Calculated properties

NbAu3 [P4/mmm] was studied in r2SCAN+rVV10, where its density of states within about 0.2 eV of the Fermi level equals 0.532 states/eV per atom and its mean Fermi velocity equals 6.398 10⁵ m/s. Within GGA-PBEsol, a (11-20) slab of LaVGe3 [No. 194] is found to have a surface energy of 1.3 J/m². Within r2SCAN+rVV10, AgAsSe3 [No. 139] is found to have a formation energy of 0.0 eV per atom. Within r²SCAN, ScGaAl2S6 [No. 15] is found to have a bulk modulus of 75 GPa. Within HISS, RhPt4Al5 [No. 83] is found to have a calculated band gap of 0.0 eV. TiTa2Be9 [No. 166] was studied in r²SCAN, where its field gradient Vzz (Ti) equals -2.57 ×10²¹ V/m², its field gradient's asymmetry (Ti) equals 0.05, its quadrupole coupling size (Ti) equals 15.3 MHz, its highest NQR line (Ti) equals 3.29 MHz, its field gradient Vzz (Ta) equals 15.6 ×10²¹ V/m² and its field gradient's asymmetry (Ta) equals 0.01. Rb2K2ZnSb2 [No. 166] was studied in r2SCAN+rVV10 shifted to the HSE06 gap, where its calculated onset above band gap equals 0.65 eV, its onset of direct absorption at 10 per μm equals 2.54 eV, its direct absorption at 589 nm equals 0.43 per μm and its efficiency of an ideal solar cell 0.5 μm thick by direct absorption equals 14.6 %. NpMn2Si2 [No. 139] was studied in r²SCAN, where its permittivity at 633 nm (ε1) equals 3.2 and its permittivity at 633 nm (ε2) equals 21. Hf12Os9Au5 [Cmmm] was studied in r²SCAN, where its shear modulus equals 88 GPa and its Young's modulus equals 232 GPa. Sc4In3N7 [No. 160] (-4.5% uniaxial strain parallel to [0001]) was studied in r²SCAN, where its static dielectric constant equals 37. Within r²SCAN, Ca2MgIn9 [P4/mmm] is found to have a shear modulus of 17.1 GPa, a Young's modulus of 45.3 GPa, a Poisson ratio of 0.32, a density of 6.23 g/cm³, a hydrostatic bulk modulus of 42.5 GPa and a universal anisotropy index of 0.19. A N dopant on an O site in Sc11Nb3O24 [No. 1] (lattice site 1a (0.59 0.66 0.62), growth environment most favourable for its incorporation) was studied in r2SCAN with HSE06 band edges, where its formation energy with Fermi level in mid gap equals 1.87 eV. As measured, Ag2WO4 (Fd-3m) has a band gap of 3.21 eV (powder, diffuse reflectance). γ-Ag2WO4 [No. 227] (based on the r2SCAN crystal structure) was studied in DD-RSH-CAM with spin-orbit coupling, where its calculated band gap equals 4.5 eV. YNi2Te3 [No. 11] was studied in r²SCAN, where its states at the Fermi level per eV per atom of its element (Y 4d) equals 0.46, its states at the Fermi level per eV per atom of its element (Ni 3d) equals 1.05, its states at the Fermi level per eV per atom of its element (Te 5s) equals 0.017 and its states at the Fermi level per eV per atom of its element (Te 5p) equals 0.60. Sc29S35 [No. 148] was studied in r²SCAN, where its volume equals 20 Å³ per atom. Within r2SCAN+rVV10, K4Ta2S11 [P-1] is found to have a bulk modulus of 16 GPa.